First-principles data

compound, symmetry, experimental value, theory, bulk modulus (K) [GPa], shear modulus [GPa], Young's modulus [GPa]
cubic MgMoO3(SeO3), No. 198, -, r2SCAN+U, 44, 21, 54
trigonal BaNb2O6 (barium metaniobate), No. 147, -, DFT (r2SCAN), 90, 37, 97
rhombohedral Y3Ag3Sn2Se8, No. 166, -, r2SCAN+rVV10, 62, 24, 64
trigonal KAgMgTe2, No. 156, -, r2SCAN+rVV10, 28, 13, 34
tetragonal MgAu2Sn3, No. 115, -, DFT (r2SCAN), 76, 18, 50
calcite-type aluminum orthoborate, -, bulk modulus = 207.2 GPa (synchrotron powder XRD in a diamond anvil cell at room temperature), DFT (r2SCAN), 227, 153, 375
orthorhombic LiCo2AlO4, No. 65, -, r2SCAN+U, 177, 88, 226
xenotime-type lutetium phosphate, -, "bulk modulus = 169.3 GPa (Hill average of elastic constants measured by Brillouin scattering), shear modulus = 73.3 GPa (Hill average of elastic constants measured by Brillouin scattering), Young's modulus = 192.1 GPa (Hill average of elastic constants measured by Brillouin scattering)", DFT (r2SCAN), 163, 76, 196